Calculated properties

r²SCAN+U+rVV10 run on TiGdNaO₄ (space group Pbcm) finished: largest atomic moment = 6.83 μB, magnetisation = 0.00 T, lead of parallel spins over the best other order = -3 meV per magnetic atom
HSEsol run on Ba8NiNb7O28 (space group Cm) (remark: the magnetic order is undecided) finished: largest atomic moment = 2.07 μB, magnetisation = 0.07 T
HSEsol run on Cd8Si8Sb15Te (space group C2) (remark: the magnetic order is undecided) finished: largest atomic moment = 0.13 μB, magnetisation = 0.01 T
r²SCAN+rVV10 run on CrPdSe₃ (space group P3̄) finished: largest atomic moment = 2.90 μB, magnetisation = 0.00 T, size of the spin polarisation at Fermi level = 0.00 %, lead of parallel spins over the best other order = -9 meV per magnetic atom
r²SCAN+rVV10 run on V₂SiSe₅ (space group P1̄) (remark: the magnetic order is undecided) finished: largest atomic moment = 2.09 μB, magnetisation = 0.25 T, size of the spin polarisation at Fermi level = 100 %, lead of parallel spins over the best other order = 0.0 meV per magnetic atom
r2SCAN meta-GGA run on V₅Ti (space group P1̄) finished: largest atomic moment = 0.78 μB, magnetisation = 0.00 T, size of the spin polarisation at Fermi level = 0.00 %, lead of parallel spins over the best other order = -11 meV per magnetic atom
r²SCAN+U run on Ti₂Mn₃Li₅O₁₀ (space group P1̄) finished: largest atomic moment = 4.16 μB, magnetisation = 0.00 T, lead of parallel spins over the best other order = -25 meV per magnetic atom
r2SCAN meta-GGA run on Mn₄As₃ (space group C2/m) (remark: the magnetic order is undecided) finished: largest atomic moment = 4.00 μB, magnetisation = 0.41 T, size of the spin polarisation at Fermi level = 26 %, lead of parallel spins over the best other order = -79 meV per magnetic atom
r²SCAN+U run on Fe₃MnF₁₀ (space group C2/m) finished: largest atomic moment = 4.13 μB, magnetisation = 0.00 T, lead of parallel spins over the best other order = -81 meV per magnetic atom
r2SCAN meta-GGA run on GaNi₃Mn (space group Immm) finished: largest atomic moment = 3.54 μB, magnetisation = 0.96 T, size of the spin polarisation at Fermi level = 3 %, lead of parallel spins over the best other order = 63 meV per magnetic atom
r2SCAN meta-GGA run on Gd₅Li (space group Pmma) (remark: the magnetic order is undecided) finished: largest atomic moment = 7.56 μB, magnetisation = 0.00 T, size of the spin polarisation at Fermi level = 0.00 %, lead of parallel spins over the best other order = -3 meV per magnetic atom
r2SCAN meta-GGA run on CuFeO₅As (space group C2/c) finished: largest atomic moment = 3.89 μB, magnetisation = 0.00 T, lead of parallel spins over the best other order = -73 meV per magnetic atom
r2SCAN meta-GGA run on Ti₄Fe₃CoLa₈Si₄N₁₂ (space group P4̄2m) finished: largest atomic moment = 2.14 μB, magnetisation = 0.01 T, size of the spin polarisation at Fermi level = 26 %
r2SCAN meta-GGA run on Ni₅Mn (space group Cmmm) finished: largest atomic moment = 3.53 μB, magnetisation = 1.24 T, size of the spin polarisation at Fermi level = 50 %, lead of parallel spins over the best other order = 54 meV per magnetic atom
r2SCAN meta-GGA run on SnMn₃N (space group Cmcm) finished: largest atomic moment = 3.34 μB, magnetisation = 0.00 T, size of the spin polarisation at Fermi level = 0.00 %, lead of parallel spins over the best other order = -192 meV per magnetic atom [measured: SnMn3N (Pm-3m): ordered moment 2.5 μB (powder, for Mn, 250 K, neutron diffraction); SnMn3N (perovskite, Pm-3m): saturation moment per atom 0.396 μB (ferromagnetic, per Mn atom)]
r2SCAN meta-GGA run on GaAgSiO₅ (space group P4/nmm) (remark: the magnetic order is undecided) finished: largest atomic moment = 0.53 μB, magnetisation = 0.25 T, size of the spin polarisation at Fermi level = 99 %, lead of parallel spins over the best other order = 3 meV per magnetic atom
r²SCAN+U run on WFeSrBaO₆ (space group Cm) finished: largest atomic moment = 3.45 μB, magnetisation = 0.00 T, lead of parallel spins over the best other order = -10 meV per magnetic atom
r2SCAN meta-GGA run on Co₄La₃Si₄ (space group Immm) finished: largest atomic moment = 1.15 μB, magnetisation = 0.00 T, size of the spin polarisation at Fermi level = 0.00 %
r2SCAN meta-GGA run on full-Heusler MnFe₂Si finished: largest atomic moment = 2.76 μB, magnetisation = 0.00 T, size of the spin polarisation at Fermi level = 0.00 %, lead of parallel spins over the best other order = -50 meV per magnetic atom [measured: saturation moment per atom 0.6 μB (L2_1, 5 K, bulk, prepared at 900 C)]
r2SCAN meta-GGA run on Ru₃Mn₄Mo (space group P6̄m2) (remark: the magnetic order is undecided) finished: largest atomic moment = 3.59 μB, magnetisation = 0.01 T, size of the spin polarisation at Fermi level = 18 %, lead of parallel spins over the best other order = -221 meV per magnetic atom
optB86b-vdW run on TcF₄ (space group I4/mmm) finished: largest atomic moment = 1.48 μB, magnetisation = 0.00 T, lead of parallel spins over the best other order = -130 meV per magnetic atom
r²SCAN+U run on VCuF₄ (space group P1) finished: largest atomic moment = 1.54 μB, magnetisation = 0.24 T, size of the spin polarisation at Fermi level = 84 %, lead of parallel spins over the best other order = -8 meV per magnetic atom
r2SCAN meta-GGA run on IrSrO₃ (space group Cmcm) finished: largest atomic moment = 0.40 μB, magnetisation = 0.00 T, size of the spin polarisation at Fermi level = 0.00 %, lead of parallel spins over the best other order = -6.8 meV per magnetic atom
r2SCAN meta-GGA run on Ni₁₂Fe₃Ta (space group P4/mmm) (remark: the magnetic order is undecided) finished: largest atomic moment = 3.27 μB, magnetisation = 0.00 T, size of the spin polarisation at Fermi level = 0.00 %, lead of parallel spins over the best other order = -1 meV per magnetic atom